Reported measurements

- FeB2Mo2 (P4/mbm, Z = 2, diffraction): unit-cell volume (experimental) 106 Å³
- KB2H3O5 (P-1, Z = 4, diffraction): unit-cell volume (experimental) 452 Å³
- AgI3O8 (I-4, Z = 8, 293 K, diffraction): unit-cell volume (experimental) 1550 Å³
- NaIn (NaTl type (B32), Fd-3m, Z = 8): unit-cell volume (experimental) 391 Å³
- RbGdS2 (α-NaFeO2 type, R-3m, hexagonal axes, 12 atoms per cell, X-ray diffraction): unit-cell volume (experimental) 333 Å³
- Cr (bcc, Im-3m, 2 atoms per cell): unit-cell volume (experimental) 24 Å³
- Ba2YOsO6 (Fm-3m, Z = 4, 295 K, powder X-ray diffraction): unit-cell volume (experimental) 583 Å³
- K2SrCdSb2 (Pmc21, 12 atoms per cell, X-ray diffraction): unit-cell volume (experimental) 396 Å³
- HgI2 (red, P42/nmc, Z = 2): unit-cell volume (experimental) 234 Å³
- FePt (CuAu type (L1_0), P4/mmm, Z = 1, primitive tetragonal cell, c/a = 1.369): unit-cell volume (experimental) 28 Å³
- Sr (α, fcc, Fm-3m, 4 atoms per cell, 298 K, Debye-Scherrer X-ray diffraction): unit-cell volume (experimental) 224 Å³
- NH12NbC4O13 (P21/m, Z = 2, 153 K, diffraction): unit-cell volume (experimental) 580 Å³